[r²SCAN+rVV10 shifted to the HSE06 gap] manganese phosphorus trisulfide [P3̄1m, No. 162]: refractive index for 589 nm light polarised normal to the c axis = 2.69, real part of the refractive index for E ∥ c at 589 nm = 2.31
[HSE06@PBE] hexagonal lithium peroxide: computed VBM–CBM gap = 4.4 eV; vs experiment: optical gap = 3.0 eV (powder, 295 K, UV/Vis diffuse reflectance)
[r²SCAN] Sc3TaRu4 [I4/mmm]: elastic constant C11 = 299 GPa, elastic constant C12 = 154 GPa, elastic constant C13 = 102 GPa, elastic constant C33 = 329 GPa, elastic constant C44 = 69.5 GPa, elastic constant C66 = 124 GPa
[r²SCAN] YScIn₂O₆ [R3, No. 146] (remark: signs depend on the cell's orientation): 33 component of the linear electro-optic tensor r = 2.70 pm/V, 11 component of the linear electro-optic tensor r = -0.69 pm/V, 22 component of the linear electro-optic tensor r = -0.44 pm/V, 51 component of the linear electro-optic tensor r = -0.25 pm/V, 41 component of the linear electro-optic tensor r = 0.03 pm/V, 13 component of the linear electro-optic tensor r = 0.03 pm/V
[r²SCAN] Mg₄NiAg [P4/mmm, No. 123]: 3d orbital population per Ni atom (occupied states) = 9.1, nickel 3d band centre (filled states only, Fermi level at zero) = -1.52 eV, 4d orbital population per Ag atom (occupied states) = 9.9, silver 4d band centre (filled states only, Fermi level at zero) = -5.51 eV
[r²SCAN] Mg2Rh4GaSn [P4/mmm]: computed fundamental gap including spin–orbit effects = 0.00 eV
[r²SCAN+U] NiV(PO₄)₂ [P2₁/m, No. 11], calculated at 300 K: median phonon MFP for thermal transport = 61 nm, thermal-conductivity-weighted median phonon group velocity = 3.6 km s⁻¹, τ_median of heat-conducting phonons = 16 ps
[GGA-PBEsol] AcCuTeO₆ [P312, No. 149]: maximum local spin moment = 0.882 μB
[r²SCAN+U+rVV10] CeFeI₆ [P3̄1m, No. 162]: ab-plane hole mass = 1.4 m_e, hole effective mass along the c axis = 1.4 m_e
[GGA-PBEsol] ThCr2Si2-type ErFe₂Ge₂: a = 3.917 angstrom, unit-cell parameter c = 10.07 angstrom, density ρ = 9.120 g cm⁻³, mean NN distance = 2.464 angstrom, minimum distance between any two atoms = 2.317 angstrom; vs experiment: a = 3.932, c = 10.417 Å (diffraction)
[HSE] UO2Cl2·H2O [P21/m]: computed Eg^dir = 4.27 eV, computed fundamental gap including spin–orbit effects = 3.86 eV, computed Eg^dir (with SOC) = 3.87 eV
[HSE] Mg₇SiN₆ [Ibam, No. 72]: computed VBM–CBM gap = 2.8 eV
[r²SCAN+U shifted to the HSE06 gap] vanadium oxydifluoride [P1, No. 1]: refractive index in the long-wavelength limit = 2.00, ε∞ = 4.02, n(589 nm) = 2.22, birefringence Δn at long wavelengths = 0.344, birefringence Δn at 589 nm = 0.532, photon energy at which the direct absorption coefficient reaches 1 μm⁻¹ = 2.38 eV
[r²SCAN] RhPt₇Cu₄ [P3̄m1, No. 164]: plasma energy ħω_p = 6.58 eV, root mean square (RMS) electron velocity on the Fermi surface = 5.03 ×10⁵ m/s, figure of merit ρ0λ = 6.82 ×10⁻¹⁶ Ω m², lowest free-carrier plasma energy = 4.32 eV, maximum plasma energy ħω_p = 7.46 eV, product of resistivity and electron mean free path along the most favourable axis = 5.36 ×10⁻¹⁶ Ω m²
[HSE] Ag2RhV2S6 [P-1]: computed VBM–CBM gap = 1.6 eV
[r²SCAN] CoIr3 [R-3m]: DOS(EF) (with SOC) = 0.94 per eV per atom, cohesion energy calculated with SO coupling = 5.92 eV per atom
[HSE06+D3] wurtzite ZnO [P63mc]: elastic stiffness constant C33 = 222 GPa, elastic stiffness constant C44 = 40.8 GPa, elastic stiffness constant C66 = 42.9 GPa; vs experiment: C33 = 210.9 GPa (single crystal), C44 = 42.5 GPa (hexagonal, single crystal, 293 K), C66 = 44 GPa (hexagonal, single crystal)
[r²SCAN] Sn₅Se₂Te₃ [Immm, No. 71], lattice fixed to that of Pb₅Se₂Te₃: mean NN distance = 3.139 angstrom, average of the 6 shortest interatomic distances from the Sn site = 3.200 angstrom
[r²SCAN with the coupling to phonons] CaRhBe [P4/nmm]: electronic heat capacity coefficient calculated with r2SCAN, after any correction for spin-orbit interaction = 2.57 mJ/(mol K²)
[r²SCAN] MgAu₂Sb [P4/mmm, No. 123]: Au–Au nearest-neighbor distance = 2.73 angstrom, nearest-neighbour Mg–Sb distance = 2.88 angstrom
[r²SCAN+rVV10] Zn₂SbAs [P2₁2₁2₁, No. 19]: shear modulus = 38 GPa, E = 96 GPa
[r²SCAN] Tb4Ni10Ga21 [C2/m]: 4p orbital population per Ga atom (occupied states) = 2.2, gallium 4p band centre (filled states only, Fermi level at zero) = -3.81 eV
[GW (G₀W₀@HSE06)] Bi₂PdO₄ [P4/ncc, No. 130]: computed Eg^dir = 2.45 eV, VBM quasiparticle weight Z = 0.78, renormalisation factor Z at the conduction-band minimum = 0.81, computed fundamental gap including spin–orbit effects = 1.79 eV, computed Eg^dir (with SOC) = 2.43 eV
[r²SCAN+rVV10 and HSE06] tolbachite (CuCl2) [C2/m]: highest LO frequency of the IR-active modes = 327 1/cm
[r²SCAN+U] MgMn₃F₈ [Pm3̄m, No. 221]: energy above the hull (EAH) = 68 meV per atom, density ρ = 4.23 g cm⁻³
[HSE12s] FeCo2Sb [I4/mmm] (remark: doubtful: the cell isn't fully relaxed): net magnetization = 1.7 Bohr magnetons per atom
[r²SCAN] KF [Fm-3m]: atomic volume = 19 Å3/atom; vs experiment: volume = 19.11 Å³/atom (diffraction)
[r²SCAN] ScCmO₃ [Pnma, No. 62]: m*h,b = 6.0 m_e, hole effective mass along the c axis = 6.4 m_e, hole effective mass along the a axis = 8.5 m_e
[r²SCAN+rVV10] Pb₂CuO₂Cl₂ [I4/mmm, No. 139]: energy separation to the next valence band of the same spin = 0.39 eV
[HSE] MgZn3S4 [I-42m], Mg vacancy (remark: further charges may be stable): charge-state transition level (+4/+2) referenced to the VBM = 0.03 eV, charge-state transition level (+4/+2) under the CBM = 3.59 eV, charge-state transition level (+2/0) referenced to the VBM = 0.88 eV, charge-state transition level (+2/0) under the CBM = 2.73 eV, charge-state transition level (0/−2) referenced to the VBM = 1.29 eV, charge-state transition level (0/−2) under the CBM = 2.32 eV
[r²SCAN] ZrCo₂P₂ [I4/mmm, No. 139]: bulk modulus K = 205 GPa
[r²SCAN and r²SCAN+rVV10] Sr4BiNTe [I4mm] (remark: signs depend on the cell's orientation): electronic contribution to the electro-optic coefficient r13 = -1.05 pm/V, electronic contribution to the electro-optic coefficient r33 = -1.15 pm/V, electronic contribution to the electro-optic coefficient r51 = -1.14 pm/V